Simulation summary

formula & space group & system & method & result & experiment \\
\hline
Na$_{2}$MoF$_{5}$ & C2/c, monoclinic & - & r2SCAN+U & net spin moment 0.38 Bohr magnetons per atom & - \\
wurtzite-stannite CZTS & - & - & r2SCAN & mean atomic volume 19.8 Å³ per atom & Cu2ZnSnS4 (I-4): volume = 20.02 Å³/atom (293 K, diffraction) \\
SrSWO$_{6}$ & P3, trigonal & - & r2SCAN & bulk modulus B$_{0}$ 51 GPa & - \\
Ba$_{6}$AuZn$_{2}$ & C2/m, monoclinic & - & r2SCAN & mean atomic volume 44.3 Å³ per atom & - \\
BaCo(SeO$_{3}$)$_{2}$ & Pnma, orthorhombic & - & r2SCAN+U and HSE06 & optical permittivity ε$_{opt}$ 3.34; lattice contribution to the static dielectric constant 5.81; refractive index 1.83; double refraction 0.099; electronic zero-frequency reflectivity R(0) 0.086; electronic contribution to the polarizability 15.8 Å³ per formula unit & - \\
S (sulfur) & P3$_{2}$21, trigonal & - & HSE06+BSE & E$_{b}$^exc of the direct-exciton ground state 0.756 eV; first bright exciton energy E$_{X}$ 3.090 eV; RI at 589 nm (incl. excitons) 2.549 & S (orthorhombic, Fddd): refractive index = 2.04 (at 589 nm, single value) \\
HfMgB$_{4}$ & P6/mmm, hexagonal & SL with (m, n) = (1, 1) & AM05 & mean atomic volume 9.7 Å³ per atom & - \\
Rb$_{2}$Li$_{2}$GeO$_{4}$ & P-1, triclinic & at a temperature of 300 K & r2SCAN & percentage ratio of third-order to harmonic forces under classical thermal sampling 20; percentage contribution of four-phonon processes to the scattering of heat-carrying phonons 16; percentage contribution of tunneling to thermal conductivity 24 & - \\